First-principles data

r2SCAN+rVV10 predicts that monoclinic Ag₂HgGeSe₃S (space group Cm, monoclinic) has a volume of 24.9 Å³ per atom.

r²SCAN predicts that trigonal intermetallic Ta₃V₈W (space group P3m1, trigonal) has a volume of 14.7 Å³ per atom.

PET-OMAD-S (machine-learned potential) predicts that trigonal indium gallium nitride (InGaN₂) (space group P3m1, trigonal) has a volume of 13.4 Å³ per atom.

HSE12 predicts that rhombohedral cobalt nickel germanide (Co₂NiGe₂) (space group R3m, rhombohedral) (at 4 GPa) has a volume of 11.3 Å³ per atom.

r²SCAN predicts that tetragonal K₂SrTc₂O₅F₂ (space group P4/nmm, tetragonal) has a volume of 13.7 Å³ per atom.

PBEsol gives tetragonal titanium vanadium platinum nitride (Ti₂VPtN) (space group P4/mmm, tetragonal) a volume of 12.9 Å³ per atom.

r2SCAN+rVV10 predicts that Hg2CdTe2S (space group Cmc21) has a volume of 31.2 Å³ per atom.

r2SCAN+rVV10 predicts that SrCa2Te3 (space group Immm) has a volume of 33.7 Å³ per atom.

r²SCAN gives tetragonal lithium magnesium zinc oxide (Li₂Mg₃₀Zn₈O₃₉) (space group P4̄m2, tetragonal) a volume of 9.5 Å³ per atom.

PBEsol gives TiRuIr2Si5 (space group P3m1) a volume of 15.5 Å³ per atom.

MACE-MPA-0 (machine-learned potential) gives tetragonal lithium sodium gold oxide (Li₂NaAuO) (space group P4/mmm, tetragonal) a volume of 15.1 Å³ per atom.

r²SCAN gives tetragonal gold phosphide (Au₃P₂) (space group P4̄m2, tetragonal) a volume of 18.2 Å³ per atom.

r²SCAN gives trigonal francium magnesium zinc iodide (Fr₂MgZnI₆) (space group P3̄m1, trigonal) a volume of 42.0 Å³ per atom.

r²SCAN gives C14 LuMg₂ (space group P6₃/mmc, hexagonal) a volume of 24.7 Å³ per atom.

r2SCAN+rVV10 predicts that Ta8Mo7S (space group P4mm) has a volume of 16.6 Å³ per atom.

r²SCAN predicts that monoclinic intermetallic Y₄Ni₁₀Ga₂₁ (space group C2/m, monoclinic) has a volume of 15.1 Å³ per atom.

r2SCAN+rVV10 predicts that monoclinic thallium protactinium plutonium sulfide (Tl₂PaPu₂S₆) (space group C2/m, monoclinic) has a volume of 29.1 Å³ per atom.

PET-OMat-S (machine-learned potential) predicts that tetragonal copper cadmium aluminum selenide (CuCd₂AlSe₄) (space group I4̄2m, tetragonal) has a volume of 25.8 Å³ per atom.

PBEsol gives orthorhombic intermetallic MnNi₅Ag₆ (space group Immm, orthorhombic) a volume of 13.7 Å³ per atom.

r²SCAN gives triclinic IrTeSe₂ (space group P1, triclinic) a volume of 24.5 Å³ per atom.

r2SCAN+rVV10 predicts that tetragonal CuAlSiSe₄ (space group I4̄, tetragonal) has a volume of 22.8 Å³ per atom.

PET-OMat-S (machine-learned potential) predicts that hexagonal lanthanum palladium nickel antimonide (La₂PdNiSb₂) (space group P6̄m2, hexagonal) has a volume of 24.8 Å³ per atom.

r²SCAN gives tetragonal LaYIr₂P₂O₂ (space group P4mm, tetragonal) a volume of 16.5 Å³ per atom.

MS2 predicts that orthorhombic cesium samarium cadmium selenide (CsSmCdSe₃) (space group Cmcm, orthorhombic) has a volume of 32.4 Å³ per atom. In the lab, CsSmCdSe3 (Cmcm) shows a volume of 31.66 Å³/atom (153 K, diffraction).